tetragonal LaNi4Si4 (No. 87) / DFT (r2SCAN) / ⟨V_Bader⟩(La) 22.9 Å3 / ⟨V_Bader⟩(Ni) 14.7 Å3 / ⟨V_Bader⟩(Si) 12.8 Å3
Te0.85Ge0.15 glass / r²SCAN+rVV10 (remark: a learned potential made the glass; this method failed its lab check; its conductivities tend to be low) / Allen–Feldman thermal conductivity κ_AF at 300 K 0.130 W/(m·K) / 300 K thermal diffusivity 0.115 mm²/s
monoclinic Cd2P3Cl (No. 15) / DFT (r2SCAN) / elastic tensor component C46 -5.3 GPa
monoclinic AgAuSe2 (No. 12), keeping the AgAuS2 lattice / DFT-PBEsol / wavenumber of the lowest-lying optical phonon at the Brillouin zone centre (negative if imaginary) 59.79 cm^-1
orthorhombic Ba2MgAs2 (No. 36), As-site O, 4a site at (0, 0.17, 0.71) / r²SCAN+rVV10 with HSE06 band edges / transition level ε(+1/0) measured from the VBM 1.26 eV / transition level ε(+1/0) measured down from the CBM 0.20 eV
cubic Co2NbGa (100) (No. 225), outermost layer a half layer of Co, subsurface NbGa / DFT (r2SCAN) / surface energy σ 2.9 J/m²
orthorhombic Rb2O2H2SeCl4 (No. 36), hole transport / HSE06 with spin–orbit coupling / thermopower at 900 K for a doping level of 1e+18 cm⁻³ 740 uV/K / thermopower at 900 K for a doping level of 1e+19 cm⁻³ 542 uV/K / thermopower at 900 K for a doping level of 1e+20 cm⁻³ 344 uV/K / thermopower at 900 K for a doping level of 1e+21 cm⁻³ 152 uV/K
V8Ni (I4/mmm), (101) surface, no spin / DFT (r2SCAN) / workfunction 3.8 eV
1T-NbSe2 (P-3m1) / r²SCAN+rVV10 / electric field gradient (EFG) V_zz at niobium nuclei -7.64 ×10²¹ V/m² / EFG asymmetry (Nb) 0.00 / Nb quadrupolar coupling magnitude 59.1 MHz / highest NQR transition frequency for Nb 9.85 MHz / electric field gradient (EFG) V_zz at selenium nuclei -3.53 ×10²¹ V/m² / EFG asymmetry (Se) 0.00; vs lab value: NbSe2 (P63/mmc): quadrupole coupling 62 MHz (for Nb, roughly, for ⁹³Nb, above the charge-density-wave transition, by nuclear magnetic resonance)
In5GaP2As4 (P3m1), Cd substituting for Ga, 1 in 4 / GAM / calculated highest occupied to lowest unoccupied eigenvalue gap 0.000 eV
orthorhombic Mg2Ag3Al (No. 63) / DFT (r2SCAN) / electric field gradient (EFG) V_zz at magnesium nuclei -0.56 ×10²¹ V/m² / EFG asymmetry (Mg) 0.16 / Mg quadrupolar coupling magnitude 2.68 MHz / highest NQR transition frequency for Mg 0.799 MHz / electric field gradient (EFG) V_zz at aluminum nuclei -0.07 ×10²¹ V/m² / EFG asymmetry (Al) 0.52
monoclinic KTlMn2Cl6 (No. 15) / r²SCAN+U+rVV10 / E(VB) − E(VB−1) in the spin channel of the valence-band maximum 0.00 eV
tetragonal AgCu2AsTe4 (No. 121), biaxially strained by -0.8% in the (001) plane / DFT-PBEsol / N(E) within ~0.2 eV of E_F 0.316 states/eV per atom / E_strained − E_unstrained 0.612 meV atom⁻¹ / mean in-plane stress σ_∥ (positive = tensile) -0.457 GPa
BaMg3TiN4 (Cm), K on Ba's site / DD-RSH-CAM (remark: further charges may be stable) / transition level ε(0/-1) measured from the VBM 1.03 eV / transition level ε(0/-1) measured down from the CBM 2.76 eV
tetragonal Ca2InGaAs2 (No. 99), pressurized to 3 GPa / hybrid DFT (HSE06) / N(E) within ~0.2 eV of E_F 0.234 states/eV per atom
MgNiF5 (P21/c), at 300 K / r²SCAN+U / lattice contribution to the thermal conductivity parallel to a 3.4 W/(m·K) / lattice contribution to the b-axis thermal conductivity 4.1 W/(m·K) / lattice thermal conductivity along the c axis 2.8 W/(m·K)
tetragonal Ba4Hf3O10 (No. 139), Hf-site Al, Wyckoff position 4e at (0, 0, 0.14) / r²SCAN with HSE06 band edges / emission bandwidth at 300 K for electron capture by a center of charge 0 0.62 eV
TiMoBi (Cmcm) / r²SCAN+rVV10 / Mo quadrupolar coupling magnitude 2.40 MHz / highest NQR transition frequency for Mo 0.719 MHz / electric field gradient (EFG) V_zz at bismuth nuclei -23.9 ×10²¹ V/m² / EFG asymmetry (Bi) 0.04 / Bi quadrupolar coupling magnitude 244 MHz / highest NQR transition frequency for Bi 40.7 MHz
tetragonal Rb5AgO2Se (No. 123), keeping the Rb5AgO2Te lattice / hybrid DFT (HSE06) / calculated bandgap energy 2.3 eV
trigonal Ti4Al2CN (No. 162), pressurized to 20 GPa / DFT-PBEsol / atomic volume 12 Å3/atom
Ir(100)/K2Se3(010) interface / r²SCAN+rVV10 with HSE06 band edges (remark: this method failed a lab check: a barrier's change between two metals on one substrate) / n-type Schottky barrier 0.193 eV / p-type Schottky barrier 1.29 eV
Cmcm Pd3S(111) on F-43m CdS(100) / r²SCAN+rVV10 with HSE06 band edges (remark: this method failed a lab check: a barrier's change between two metals on one substrate) / n-type Schottky barrier 0.476 eV / p-type Schottky barrier 1.63 eV
cubic Li3VS4 (No. 215) / DD-RSH-CAM / calculated bandgap energy 5.0 eV
tetragonal La2FePt3Ge4 (No. 115) / DFT (r2SCAN) / PDOS(E_F) of lanthanum 5d orbitals per eV per atom of La 0.51 / PDOS(E_F) of lanthanum 4f orbitals per eV per atom of La 0.077 / PDOS(E_F) of iron 3d orbitals per eV per atom of Fe 0.84 / PDOS(E_F) of platinum 5d orbitals per eV per atom of Pt 0.23 / PDOS(E_F) of germanium 4s orbitals per eV per atom of Ge 0.046 / PDOS(E_F) of germanium 4p orbitals per eV per atom of Ge 0.29
trigonal Hf2NiPd3Al2 (No. 156) / DFT (r2SCAN) / Hf 5d orbital occupancy per atom 2.8 / barycentre of the filled part of the Hf 5d band referenced to the Fermi energy -2.58 eV / Ni 3d orbital occupancy per atom 8.8 / barycentre of the filled part of the Ni 3d band referenced to the Fermi energy -1.99 eV / Pd 4d orbital occupancy per atom 9.2 / barycentre of the filled part of the Pd 4d band referenced to the Fermi energy -4.00 eV
tetragonal Ba2Pd4GeSb3 (No. 115) / DFT (r2SCAN) / atomic volume 24 Å3/atom
Ca5Y3Mn3Ti5O24 (P1) / DFT (r2SCAN) (remark: the magnetic order is undecided) / largest atomic magnetic moment 3.32 μ_B / net magnetization 0.31 T / energy of the lowest non-ferromagnetic order relative to the ferromagnetic state 0.0 meV per magnetic atom
CsS(101)/Sr2In2O5(100) / r²SCAN+rVV10 with HSE06 band edges / valence band offset (film relative to the substrate) 0.208 eV / conduction band offset (film relative to the substrate) 0.613 eV
monoclinic Ni2Co2SeS7 (No. 6) / r²SCAN+DMFT at 600 K with a fixed double counting, paramagnetic / E_g (DMFT, paramagnetic) 0.0 eV / largest long-lived local moment along one axis in paramagnetic DMFT 0.60 μ_B
Gd4Ga2O9 (P21/c), at 300 K / DFT (r2SCAN) / phononic part of the thermal conductivity 2.6 W/(m·K) / k_L (no isotope scattering) 2.6 W/(m·K) / lattice thermal conductivity including grain-boundary scattering (100 nm grains) 1.7 W/(m·K) / lattice thermal diffusivity α_L 1.1 mm²/s / constant-volume volumetric heat capacity ρc_v 2.30 MJ/(m³ K) / heat-capacity-weighted relative anharmonic linewidth (% of phonon frequency) 3.3
Rh(111) on a PtCoO2(0001) substrate / r²SCAN+rVV10 / work of separation 5.85 J/m² / shortest film–substrate distance 2.72 Å / contact potential -0.18 eV
Cu2ZrTe2Se (C2/m) / DFT (r2SCAN) / electron effective mass along [010] 0.40 m_0 / electron effective mass at 3° from the normal to the bc plane 1.2 m_0 / electron effective mass in a direction tilted 3 degrees from the c axis 3.6 m_0